Computed values

According to DFT-HSE06, Ni2B (space group I4/mcm) has a calculated band gap of 0.00 eV. When it is measured, the band gap is 0 eV (metallic, no gap). At the DFT (LDA) level, GaInAsSb(010) surface (space group No. 8) (t_film = 8.6 Å) shows a calculated band gap of 0.85 eV. At the r²SCAN+rVV10 level, rocksalt lanthanum antimonide shows a calculated band gap of 0.00 eV. In experiments on it, the band gap is 0 eV (NaCl type, a metal, no gap). According to r²SCANh, scheelite calcium tungstate (P = 6 GPa) has a calculated band gap of 5.38 eV. According to PBEsol+SOC, Fe2GdSi2 (space group No. 139) has a calculated band gap of 0.00 eV. According to B3LYP, TlRbHgTe (space group F-43m) has a calculated band gap of 2.13 eV. According to DFT-HSE06, AcPbO2Br (space group No. 107) has a calculated band gap of 3.50 eV. According to DFT-HSE06, Re2SrBa3O9 (space group No. 176) has a calculated band gap of 1.31 eV. At the DFT-r2SCAN level, Hf2Ge (space group No. 140) shows a calculated band gap of 0.00 eV. Experiment gives it a band gap of 0 eV (metallic, no gap). At the DFT-PBEsol level, InNa3I5Cl (space group No. 1) shows a calculated band gap of 1.66 eV. At the DFT (LDA) level, AlSn2Ni2 (space group No. 164) shows a calculated band gap of 0.00 eV. According to DFT-HSE06, K2InCl5·H2O (space group No. 62) has a calculated band gap of 5.08 eV. At the DFT-HSE06 level, GaLaCaO4 (space group No. 62) shows a calculated band gap of 5.14 eV. At the HISS level, GaAuBa (space group No. 198) shows a calculated band gap of 0.00 eV. At the r²SCAN+rVV10 level, AmRb4O4 (space group No. 12) shows a calculated band gap of 0.00 eV. At the HSE12s level, InCdSbSe (space group No. 160) shows a calculated band gap of 0.46 eV. According to DFT-HSE06, SnOsNbLi (space group No. 216) has a calculated band gap of 0.90 eV. According to WC, Al2MgGe2 (space group No. 164) has a calculated band gap of 0.00 eV. At the DFT-r2SCAN level, AuLaBa2 (space group No. 59) shows a calculated band gap of 0.00 eV. At the DFT-HSE06 level, SnIn3Au (space group No. 12) shows a calculated band gap of 0.00 eV. According to DFT-HSE06, ordered Mg0.25Cd0.75O (space group No. 65) has a calculated band gap of 1.33 eV. According to DFT-HSE06, FeSr4O6 (space group No. 15) has a calculated band gap of 1.82 eV. According to DFT-HSE06, Ni2SrAs2 (space group No. 139) has a calculated band gap of 0.00 eV. In the lab, Ni2SrAs2 (I4/mmm) shows a band gap of 0 eV (a metal, no gap). At the evGW0@r²SCAN level, CsHO (space group No. 36) (using the RbHO cell parameters) shows a calculated band gap of 6.12 eV. According to DFT-HSE06, AgCuBeSiTe4 (space group I-4) has a calculated band gap of 1.75 eV. According to DFT-PBEsol, V2H (space group C222) (on the lattice of Ta2H) has a calculated band gap of 0.00 eV. In the lab, unstrained VH0.5 (alloy) shows a band gap of 0 eV (a metal, no gap). At the DFT-HSE06 level, Ag4Pt4ScY3 (space group No. 8) (+1.2% uniaxial strain parallel to [100]) shows a calculated band gap of 0.00 eV. At the DFT-r2SCAN level, yttrium dialuminide (YAl2) (space group No. 191) ((0001) in-plane biaxial strain of -2%) shows a calculated band gap of 0.00 eV. Measurements on unstrained YAl2 (Fd-3m) find a band gap of 0 eV (a metal, no gap). According to DFT-HSE06, Au3GeP7 (space group No. 11) has a calculated band gap of 0.00 eV. According to DFT-HSE06, Cu2HfBr6 (space group R-3) has a calculated band gap of 2.89 eV. According to HSE12+SOC, Sr2Hg2PAs (space group P-6m2) has a calculated band gap of 0.00 eV. According to DFT-HSE06, Mg3PdO6H6Cl2 (space group No. 12) has a calculated band gap of 3.58 eV.